r2SCAN meta-GGA predicts that TaW7 [P4/mmm] has a resistivity ρ at 300 K of 5.4 μΩ·cm.
DFT (PBEsol) gives IrRu2 [Immm] a resistivity ρ at 300 K of 7.6 μΩ·cm.
DFT (PBEsol) predicts that Nb2AlB6 [P6/mmm] has a resistivity ρ at 300 K of 14.5 μΩ·cm.
r2SCAN meta-GGA gives Nb3AlC2 [P63/mmc] a resistivity ρ at 300 K of 58.0 μΩ·cm.
r2SCAN meta-GGA gives Pd2Ca2Ge [Fdd2] a resistivity ρ at 300 K of 74.0 μΩ·cm.
DFT (PBEsol) gives ScZr3Ru4 [Im-3m] a resistivity ρ at 300 K of 4.2 μΩ·cm.
r2SCAN meta-GGA predicts that SnNi2Zr [P63/mmc] has a resistivity ρ at 300 K of 34.7 μΩ·cm.
DFT (PBEsol) gives Ag a resistivity ρ at 300 K of 1.6 μΩ·cm. In experiments on Ag (Fm-3m), the resistivity is 1.6 μΩ cm (fcc, 293 K).
r2SCAN meta-GGA predicts that PdYAs [P-6m2] has a resistivity ρ at 300 K of 39.7 μΩ·cm.
r2SCAN meta-GGA predicts that monoclinic CoGe [C2/m] has a resistivity ρ at 300 K of 15.0 μΩ·cm. In the lab, CoGe (P213) shows a resistivity of 120 μΩ cm (300 K).
r2SCAN meta-GGA predicts that Al2Zr3 [P42/mnm] has a resistivity ρ at 300 K of 120.0 μΩ·cm. Experiment gives it a resistivity of 85 μΩ cm (293 K).
r2SCAN meta-GGA gives La2Mg4NiCu [Amm2] a resistivity ρ at 300 K of 44.0 μΩ·cm.
DFT (PBEsol) gives LaCo2B2 [I4/mmm] (-1% biaxial strain in the (001) plane) a resistivity ρ at 300 K of 19.5 μΩ·cm. When unstrained LaCo2B2 (I4/mmm) is measured, the resistivity is 70 μΩ cm (polycrystal, 300 K, DC four-probe).
DFT (PBEsol) gives Ta4CN [I-4m2] (remark: doubtful) a resistivity ρ at 300 K of 100.6 μΩ·cm.
r2SCAN meta-GGA gives NiLaGe2 [Cmcm] a resistivity ρ at 300 K of 25.0 μΩ·cm.
r2SCAN meta-GGA gives Nb2MgB6 [P6/mmm] a resistivity ρ at 300 K of 13.0 μΩ·cm.